## monoclinic Na₂Ni(AsO₄)(CO₃) in P2₁/m
r2SCAN+U results
mean Ni spin magnetic moment including the spin polarization it induces: 1 μB

## AlGaTe2 in Cm
rVV10 results
atomic volume: 31.9 Å³ per atom

## Ca2Au3Zn2 in C2/m
DFT-r2SCAN results
average Ca Bader charge: 1.43 e
average Au Bader charge: -1.01 e
average Zn Bader charge: 0.08 e

## orthorhombic CaPtZn₂Ge (calcium platinum zinc germanide) in Imm2
DFT-r2SCAN results
worst-axis resistivity scaling figure of merit ρ0 × λ: 13.5 ×10⁻¹⁶ Ω m²

## monoclinic Ca₂NiTeO₆ in P2₁/c
r2SCAN+U shifted to the HSE06 gap results
principal refractive index at 589 nm (axis inclined 20° to c): 1.97
n(589 nm) at 25° from the b axis: 1.98
589 nm refractive index along an indicatrix axis inclined at 29° to a: 1.98

## monoclinic MnSb₄Se₇ in C2/m
r2SCAN+rVV10 shifted to the HSE06 gap results
refractive index in the long-wavelength limit: 4.31
high-frequency dielectric constant ε∞: 18.6
refractive index n (λ = 589 nm): 4.62
double refraction at long wavelengths: 1.045
Δn(589 nm): 0.743
absorption threshold for vertical transitions at α = 1 μm⁻¹: 0.96 eV

## MgAlO(PO4) in P21/c
DFT-r2SCAN results
valence-band hole effective mass at an angle of 11° to c: 3.3 m_e
hole effective mass at 11° from the a* axis: 7.9 m_e
hole effective mass along the b axis: 23 m_e

## monoclinic Li₂Ti₆O₁₃ (lithium titanium oxide) in C2/m
DFT-r2SCAN results
energy above hull (E_hull): 27 meV per atom
cohesive energy Ec: 6.42 eV per atom
mass per unit volume: 3.25 g/cm³

## rhombohedral Co₃B₇O₁₃I in R3c, at 300 kelvin
r2SCAN+U results
frequency ω at which the normalized cumulative κL reaches 50%: 68 cm^-1
frequency ω at which the normalized cumulative κL reaches 90%: 299 cm^-1

## wolframite-type MgWO₄ in P2/c
optB86b-vdW results
bulk elastic modulus: 142 GPa
measured: bulk modulus 160 GPa (wolframite, powder, high-pressure x-ray diffraction)

## orthorhombic EuMgIn₁₁Al₃F₂₄ in Cmmm
HSEsol results
atomic volume: 17.1 Å³ per atom

## AlSiAsS in P3m1
r2SCAN+rVV10 results
energy above hull (E_hull): 102 meV per atom
cohesive energy Ec: 4.24 eV per atom
mass per unit volume: 2.97 g/cm³

## monoclinic Tl₃LaPu₂Se₆ (thallium lanthanum plutonium selenide) in C2/m
r2SCAN+rVV10 results
magnetization M: 0.00 μB/atom

## tetragonal V₂W₂Re intermetallic in I4/mmm
DFT-r2SCAN results
enthalpy of formation: -0.24 eV per atom

## cubic Ni₂₄Pt₅ intermetallic in I4̄3m
DFT-r2SCAN results
magnetization M: 0.67 μB/atom

## cubic BaF₂ in Fm3̄m
optB86b-vdW results
shear modulus (isotropic average): 24.4 GPa
E (polycrystalline average): 64.4 GPa
polycrystalline Poisson's ratio ν: 0.319
elastic stiffness c11: 91.8 GPa
elastic stiffness c12: 43.2 GPa
elastic stiffness c13: 43.2 GPa
measured: shear modulus 25 GPa (cubic, 293 K, polycrystal average from single-crystal data), Young's modulus 65 GPa (cubic, polycrystal, 293 K), Poisson's ratio 0.31 (cubic, 293 K, polycrystal average from single-crystal data), C11 90.1 GPa (fluorite, single crystal), C12 41.57 GPa (single crystal, 298 K)

## CuNi2(PO4)2 in P21/c, at 600 K
r2SCAN+U results
lattice thermal conductivity along the a axis within a single 100 nm grain: 3.5 W/m·K
lattice thermal conductivity κL of an individual 100 nm crystallite along the b axis: 3.3 W/m·K
lattice thermal conductivity κL of an individual 100 nm crystallite along the c axis: 3.4 W/m·K

## A-site-ordered perovskite DyCu₃Mn₄O₁₂
r2SCAN+U results
atomic volume: 9.6 Å³ per atom

## monoclinic SrCaSn₂Br₈ (strontium calcium tin bromide) in P2/m
r2SCAN+rVV10 results
average Bader volume per Sr atom: 19.6 Å^3
average Bader volume per Ca atom: 13.9 Å^3
average Bader volume per Sn atom: 23.6 Å^3
average Bader volume per Br atom: 41.1 Å^3

## Zn2Si2SbAs3 in C2
HSE06 with spin–orbit coupling results
Seebeck coefficient α at 900 K without doping: -202 uV/K

## hexagonal Fr₂GdF₆ (francium gadolinium fluoride) in P6̄2m
DFT-HSE06 results
calculated electronic band gap: 0.00 eV

## orthorhombic NdAu₂In₄ intermetallic in Pnma
DFT-r2SCAN results
real part of the dielectric function at 633 nm: -1.7
Im(ε) at 633 nm: 33

## zinc-blende AlP in F4̄3m, V(Al) defect
r2SCAN with HSE06 band edges results
remark: further charges may be stable
luminescence band width at 300 K for capture of an electron by the defect with charge 0: 0.34 eV

## triclinic Nb₂Se₉ (niobium selenide) in P1̄, mobile electrons
r2SCAN with spin–orbit coupling results
remark: The undoped crystal's own electrons and holes change the coefficient by 10 μV/K or more up to 10¹⁹ per cm³ at 900 K, and the second set's often at heavier doping and lower temperature too. Those values hang on the gap, and on giving electrons and holes the same relaxation time. r2SCAN usually makes a gap too narrow. HSE06 gives these bands a gap of 1.48 eV
S (600 K, doping 1e+18 cm⁻³): -696 uV/K
S (600 K, doping 1e+19 cm⁻³): -502 uV/K
S (600 K, doping 1e+20 cm⁻³): -305 uV/K
S (600 K, doping 1e+21 cm⁻³): -114 uV/K

## cubic Hf₃Sn intermetallic in Pm3̄n
DFT-PBEsol results
atomic volume: 21.0 Å³ per atom

## tetragonal La₂Pt₅B (lanthanum platinum boride) in I4mm
DFT-r2SCAN results
remark: metallic, and in good metals electrons carry most of the heat
Pugh's ductility index (B/G): 3.97
longitudinal speed of sound: 3.79 km/s
transverse speed of sound: 1.65 km/s
average sound velocity: 1.86 km/s
Debye temp.: 205 K
κ_min: 0.54 W/m·K

## Ba9La2S12 in C2/m, (101) surface, ending in 2 S over Ba9La2S8
r2SCAN+rVV10 results
surface energy γ: 0.47 J m-2

## orthorhombic SrCoGa₂ intermetallic in Cmcm
DFT-r2SCAN results
largest magnetic moment from the spin density integrated over an atomic sphere: 1.40 μB

## trigonal SrFeRuO₆ (strontium iron ruthenium oxide) in P312
r2SCAN+U results
energy above hull (E_hull): 74 meV per atom
mass per unit volume: 4.80 g/cm³

## orthorhombic Ba₃Pd₂Ga₃ intermetallic in Cmcm
DFT-r2SCAN results
volume-specific absorption cross-section σ_abs/V of a small sphere in H₂O (400–700 nm): 27 μm²/μm³
volume-specific absorption cross-section σ_abs/V of a small sphere in H₂O (700–1350 nm): 6.6 μm²/μm³

## monoclinic KRbMg₃GeP₄ in P2, -2.4% [001] uniaxial strain
PET-MAD-S 1.6+D3(BJ) (machine-learned potential) results
lowest zone-center optical phonon frequency (negative if imaginary): 67.57 cm^-1

## triclinic MgNb₄O₁₀ (magnesium niobium oxide) in P1, at 300 kelvin
DFT-r2SCAN results
lattice contribution to the thermal conductivity parallel to a: 6.3 W/m·K
lattice contribution to the b-axis thermal conductivity: 6.6 W/m·K
lattice thermal conductivity along [001]: 5.3 W/m·K